Simulation summary

compound & symmetry & system & experiment & theory & remark & result \\
\hline
BaSm2CoO5 & Immm & - & - & PBEsol+DMFT at 600 K & 4f levels left out & magnetic ions' share of the states at the poorer edge of the gap by DMFT, taken as 0 if there is no gap or a wide band sets it 21 % \\
Hf2Rh & Fd-3m, #227 & - & - & r2SCAN+rVV10 & - & volume 19.2 Å³ per atom \\
CuZn2GaTe4 & I-42m, #121 & - & - & a model fitted to full electron-phonon transport (PBEsol, on bands fitted to HSE06's, with spin-orbit coupling) & not converged & best power factor with electrons, as a mean over directions, by a model fitted to full matrix elements 13 μW/(cm K²) \\
LaY4Al & P4/mmm, #123 & - & - & r2SCAN & - & quadrupole coupling size (Al) 4.39 MHz; highest NQR line (Al) 1.31 MHz \\
Li2CaCeF8 & I-4, #82 & - & - & r2SCAN+SOC & - & r2SCAN gap with the coupling 2.90 eV \\
single-layer WSSe (S side down) supported on NiAl (110) & - & - & - & r2SCAN+rVV10 & - & unrelaxed work of separation 0.686 J/m²; spacing 2.42 Å; work function of the contact 4.87 eV; change of vacuum level on adding the sheet -0.917 eV \\
BaGeIrO6 & P312 & at 600 K & - & r2SCAN & - & lattice thermal conductivity within one 100 nm grain (a) 2.8 W/(m K); lattice thermal conductivity within one 100 nm grain (b) 2.8 W/(m K); lattice thermal conductivity within one 100 nm grain (c) 1.4 W/(m K) \\
rhombohedral NaScO2 (10-14)/tetragonal Rb2HgO2 (001) & - & - & - & r2SCAN+rVV10 with HSE06 band edges & - & valence offset (film less substrate) -0.112 eV; conduction offset (film less substrate) 2.28 eV \\
(010) Ca4Hf4O11 surface & Pm, #6 & terminated by a half layer of Ca2O, with 2 O beneath, from the bulk band edges & - & r2SCAN & - & surface ionization energy 3.18 eV \\
SrMg3Pt2 & C2/m & - & - & r2SCAN & - & width of hyperbolic range 0.00 eV; mean interband ε2 from 800 to 2500 nm 43 \\
δ-Ti3Hg & Pm-3m & - & - & r2SCAN & - & nearest neighbours (Ti–Hg) 2.94 Å; nearest neighbours (Ti–Ti) 2.94 Å \\
BaGaSn & P63/mmc, #194 & - & - & r2SCAN & - & reflectance (450 nm) 45 %; reflectance (550 nm) 42 %; reflectance (633 nm) 43 %; reflectance (650 nm) 42 % \\
MgP4Te & Pmn21 & - & - & r2SCAN+rVV10 & - & theoretical Kane energy of the transition across the least direct gap 0.82 eV \\
Cs2KMgInSn3 & P212121 & - & - & r2SCAN & - & volume 45.6 Å³ per atom \\
cubic double perovskite Ba2MgReO6 & - & - & volume = 13.21 Å³/atom (diffraction) & r2SCAN & - & volume 13.2 Å³ per atom \\
Y2C & P-3m1, #164 & - & - & r2SCAN+rVV10 & - & states at the Fermi level per eV per atom of its element (Y 4d) 0.68; states at the Fermi level per eV per atom of its element (C 2p) 0.11 \\